First-principles data

We ran r2SCAN meta-GGA on Mg15In4Ga [P4/mmm] and found that its volume per atom is 21.8 Å^3/atom. We ran r2SCAN+D3(BJ)-ATM on AgH6Rb2Rh [P-3m1] (under biaxial strain of -1.5% in the (0001) plane) and found that its volume per atom is 15.5 Å^3/atom. When FeHfInRh [F-43m] is calculated with SCAN, the volume per atom is 15.6 Å^3/atom. We ran BEEF-vdW on AgCl12NbTa [P1] and found that its volume per atom is 28.8 Å^3/atom. We ran WC on AgInSe2 [R-3m] and found that its volume per atom is 22.2 Å^3/atom. When AgInSe2 (I-42d) is measured, the volume is 27.27 Å³/atom (diffraction). When CrRu [Pm-3m] is calculated with r2SCAN meta-GGA, the volume per atom is 13.4 Å^3/atom. We ran HISS on In2PSb [C2/m] and found that its volume per atom is 23.8 Å^3/atom. When Al3Ir4W [P4/mmm] is calculated with HSE12+SOC, the volume per atom is 13.5 Å^3/atom. When WC-type ZrS [P-6m2] (+1% biaxial strain in the (10-10) plane) is calculated with HSE06 hybrid DFT, the volume per atom is 17.8 Å^3/atom. In the lab, unstrained ZrS (P4/nmm) shows a volume of 19.88 Å³/atom (diffraction). We ran r2SCAN meta-GGA on Ga2LaNi2 [I4/mmm] and found that its volume per atom is 17.6 Å^3/atom. We ran r2SCAN+D4 on Ag4Al2CdTe8Zn [C2] and found that its volume per atom is 30.7 Å^3/atom. When ZnSiN2 (zinc silicon nitride) [I-42d] (under biaxial strain of +3% in the (110) plane) is calculated with mBEEF, the volume per atom is 10.7 Å^3/atom.